Crystal & Symmetry & Case & Method & Remark & Result & experimental value \\
\hline
Sm2Os2Al & Immm & - & DFT-r2SCAN & - & density 11.01 g/cm³; energy above competing phases 14 meV/atom; states at Fermi level 0.80 per eV per atom & - \\
stannite Cu$_2$ZnSiTe$_4$ & #121 & Zn-on-Si antisite defect (Zn$_{Si}$), in the growth that favours it most & r2SCAN+rVV10 with HSE06 band edges & further charges may be stable & formation energy with Fermi level at valence band top (charge 0) 1.13 eV; formation energy with Fermi level at valence band top (charge -2) 1.59 eV & - \\
Cs$_2$RbCa$_2$Mo$_2$O$_8$(AsO$_4$) & #15 & - & DFT-r2SCAN & - & calculated band gap 3.66 eV & - \\
Mg3Pr & Fm-3m & (110) surface, 5.2 Å film & mBEEF & doubtful & density of states within about 0.2 eV of the Fermi level 1.147 states/eV per atom; spin polarisation near the Fermi level 46.02 % & - \\
Mg$_3$Cd$_2$ZnTe$_6$ & #156 & - & MGGAC & - & electron effective mass 0.24 electron masses & - \\
Si & - & S–Ga complex (S$_{Si}$–Ga$_{Si}$) & DFT-HSE06 & - & net spin moment (charge +1) 0 μB; net spin moment (charge 0) 1 μB & - \\
D019 Fe3Ge & P63/mmc & - & DFT-r2SCAN & - & electrons per atom (filled shells, Fe 3d) 6.8; band centre from the Fermi level (filled shells, Fe 3d) -2.72 eV; electrons per atom (filled shells, Ge 4s) 1.5; band centre from the Fermi level (filled shells, Ge 4s) -9.85 eV; electrons per atom (filled shells, Ge 4p) 3.4; band centre from the Fermi level (filled shells, Ge 4p) -4.45 eV & - \\
Ba2LaRuO6 & C2/m & - & DFT-r2SCAN & - & electron mass (along b) 0.71 m_e; electron mass (along c) 0.79 m_e & - \\
K4GaBr5 & I4 & +2% biaxial strain in the (001) plane & PET-MAD-S 1.6 (machine-learned potential) & - & volume 36.9 Å³ per atom & - \\
Si4CGe3 & P3m1 & - & optB88-vdW & - & volume 19.1 Å³ per atom & - \\
Rb$_3$PS$_4$ & #62 & - & r2SCAN+rVV10 & - & elastic constant (C44) 8.9 GPa; elastic constant (C55) 10.0 GPa; elastic constant (C66) 10.6 GPa & - \\
Ba$_8$P$_3$NCl$_4$ & #166 & - & r2SCAN+rVV10 shifted to the HSE06 gap & - & calculated onset above band gap 0.04 eV; onset of direct absorption at 10 per μm 2.53 eV; direct absorption at 589 nm 5.2 per μm; efficiency of an ideal solar cell 0.5 μm thick by direct absorption 26.5 % & - \\
Gd$_6$PuO$_{12}$ & #148 & - & DFT-r2SCAN & - & nearest neighbours (Pu–O) 2.07 Å; nearest neighbours (Gd–O) 2.25 Å & - \\
delafossite AgRhO$_2$ & #166 & - & DFT-HSE06 & - & calculated least direct gap 2.45 eV; calculated band gap with spin-orbit coupling 2.11 eV & optical gap 1.7 eV (the onset of absorption, at an unstated temperature, by diffuse reflectance, on a powder in KBr) \\
Pb4SSeTe2 & #123 & - & DFT-r2SCAN & - & density 7.817 g/cm³; mean distance to the nearest neighbour 3.134 Å; lattice constant a 4.473 Å; lattice constant c 12.69 Å; mean distance from the Pb site to its 6 nearest neighbours 3.166 Å & - \\
IrPtGe2 & P21/m & (010) surface, 3.7 Å film & r2SCAN+SOC & - & density of states within about 0.2 eV of the Fermi level 0.560 states/eV per atom & - \\
Hf$_2$Zr$_2$Pt$_3$Au & #25 & - & DFT-r2SCAN & - & density 14.39 g/cm³; mean distance to the nearest neighbour 2.748 Å & - \\
AgCuS$_3$ & #15 & - & Meep, on r2SCAN & - & wire-grid extinction ratio at 365 nm 8.7 dB; wire-grid transmittance at 365 nm 78 % & - \\
CaSc3Pd4 & P4/mmm & - & DFT-r2SCAN & metallic, and in good metals electrons carry most of the heat & bulk over shear modulus 2.63; longitudinal sound speed 4.65 km/s; transverse sound speed 2.33 km/s; mean sound speed 2.62 km/s; Debye temperature 293 K; minimum lattice thermal conductivity 0.73 W/(m K) & - \\
YMnNi$_4$ & #216 & - & PBEsol+DMFT & - & calculated band gap 0.00 eV & - \\
Ca3Ga2O6 & I4/mmm & - & DFT-r2SCAN & - & energy above hull 68 meV/atom; cohesive energy 5.31 eV/atom; density 4.39 g/cm³ & - \\
Sr$_6$RhAu$_2$N & #14 & - & DFT-r2SCAN & - & nearest neighbours (Sr–N) 2.60 Å; nearest neighbours (Sr–Rh) 2.96 Å; nearest neighbours (Sr–Au) 3.16 Å & - \\
rhombohedral B$_4$C & #166 & - & HSE06+D3 & - & Debye temperature 1473 K & Debye temperature 1300 K (rhombohedral) \\
HfZr$_3$W$_8$ & #160 & - & DFT-r2SCAN & - & permittivity at 633 nm (ε1) 9.7; permittivity at 633 nm (ε2) 32 & - \\
amorphous Si60La18Al12Ti10 oxide & - & - & r2SCAN with HSE06's shift & a learned potential made the glass & calculated Tauc gap 4.236 eV; refractive index at 633 nm 1.686 & - \\
RbTl$_2$Br$_3$ & #71 & - & r2SCAN+rVV10 & - & field gradient Vzz (Rb) 0.85 ×10²¹ V/m²; field gradient's asymmetry (Rb) 0.94; quadrupole coupling size (Rb) 2.73 MHz; highest NQR line (Rb) 1.55 MHz; field gradient Vzz (Tl) 0.56 ×10²¹ V/m²; field gradient's asymmetry (Tl) 0.97 & - \\
Rb2(O2)(OH) & Fmmm & - & DFT-r2SCAN & - & electron density of states mass 5.1 m_e; effective density of conduction states at 300 K 2.9e+20 per cm³; distance to the next conduction band of its spin 3.11 eV; hole mass 7.0 m_e; hole density of states mass 6.6 m_e; effective density of valence states at 300 K 4.2e+20 per cm³ & - \\
MgFeGeO$_4$ & #74 & at 300 K & r2SCAN+U & - & median free path (heat carriers) 96 nm; median speed (heat carriers) 4.0 km/s; median lifetime (heat carriers) 19 ps & - \\
ScSeS & C2/m & holes & HSE06 + spin-orbit coupling & - & highest power factor over relaxation time (with a coefficient of at least 100 microvolt per K, 300 K) 24 ×10¹⁰ W/(m K² s) & - \\
Mn2C & Pnnm & - & DFT-r2SCAN & - & mean phonon frequency (Mn) 232 cm-1; mean phonon frequency (C) 557 cm-1 & - \\
HfTeS & #156 & - & optB86b-vdW & - & density 7.20 g/cm³; energy above competing phases 14 meV/atom; states at Fermi level 0.22 per eV per atom & - \\
GeSbSe & P-3m1 & - & HSE06 with spin-orbit coupling & - & band gap by HSE06 with spin-orbit coupling 0.00 eV; inversion energy by HSE06 (negative if inverted) -0.06 eV & - \\